Simulation summary

| Crystal | Space group | Case | Functional | Remark | E_f [eV atom⁻¹] | measured |
|---|---|---|---|---|---|---|
| Fe₇Al₁₂ | P-1 | - | r²SCAN | - | -0.23 | - |
| C₈H₁₄N₄NiO₈ | C2/c | - | r²SCAN+rVV10 | - | -0.65 | - |
| brownmillerite Ca₂Al₂O₅ | - | - | MACE-MPA-0 (machine-learned potential) | - | -3.18 | Ca2Al2O5 (phase not stated): formation enthalpy = -704 kcal/mol (298 K) |
| NbSnTe4 | C2/m | - | r²SCAN+rVV10 | doubtful: it includes the strain energy of another functional's geometry | -0.31 | - |
| NaBi | P4/mmm | - | r²SCAN+rVV10 | - | -0.40 | formation enthalpy = -63.5 kJ/mol (powder) |
| LaAgMo₂O₈ | I-4 | - | HSE | - | -2.18 | - |
| Y₂AgGe | Amm2 | - | r²SCAN-L | doubtful: it includes the strain energy of another functional's geometry | -0.61 | - |
| Y₀.₅Sc₀.₅Ge | Cmcm | statistically disordered mixed crystal | r²SCAN | - | -0.91 | - |
| MgV₃O(PO₄)₃ | P2₁/m | - | r²SCAN+U | - | -2.59 | - |
| Ba2CrF6 | P21/c | - | r²SCAN+U | - | -3.66 | - |
| ZrVRu | Imma | - | r²SCAN | - | -0.44 | - |
| Zr3C2 | R-3m | - | r²SCAN | - | -0.85 | - |
| CaCoNiGa2 | P42/mmc | - | r²SCAN | - | -0.33 | - |
| RbSr(CO₃)F | P-6m2 | - | r²SCAN | - | -2.60 | - |
| Y3TaS7 | Cmcm | - | r²SCAN+D3(BJ) | doubtful: it includes the strain energy of another functional's geometry | -1.99 | - |
| HfAg2 | I4/mmm | - | r²SCAN | - | 0.01 | - |
| GdCmCd₄ | P6/mmm | - | r²SCAN | - | -0.33 | - |
| C₂P₂Te₃ | Pnma | - | r²SCAN | doubtful: it includes the strain energy of another functional's geometry | 0.85 | - |
| AgCo₄ | I4/m | - | r²SCAN | doubtful: it includes the strain energy of another functional's geometry | 0.27 | - |
| CsK₂H₆N₃ | Cm | - | RPA@r²SCAN | - | -0.33 | - |
| In₂AlSb₃ | Imm2 | - | r²SCAN+rVV10 | - | -0.21 | - |
| Mn₄Ir₂Ga₂C | P4/mmm | - | r²SCAN | - | -0.29 | - |
| Zr₃O | P6₂22 | - | r²SCAN | - | -1.50 | - |
| Zn₃Lu₄Ga | P4/mmm | - | WC | doubtful: it includes the strain energy of another functional's geometry | -0.40 | - |
| La₂FeIrPd₂Sb₄ | P4mm | 1 + 1 superlattice | WC | doubtful: it includes the strain energy of another functional's geometry | -0.75 | - |
| Sn₂Te₃ | Pnma | - | r²SCAN | - | -0.18 | - |
| SrCoIn₄ | Cmcm | - | r²SCAN | - | -0.25 | - |
| Y₃Fe₇Ga₂ | R-3m | - | r²SCAN | - | -0.15 | - |
| KPuMo₂O₈ | P-3m1 | - | r²SCAN+U | - | -2.41 | - |
| NaCa₂PO | P4/mmm | - | r²SCAN | - | -1.83 | - |
| MgRh₄Zn₂Ga | P4/mmm | - | r²SCAN | - | -0.58 | - |
| AuNi₃ | Pm-3m | - | MS-PBEl | - | 0.07 | - |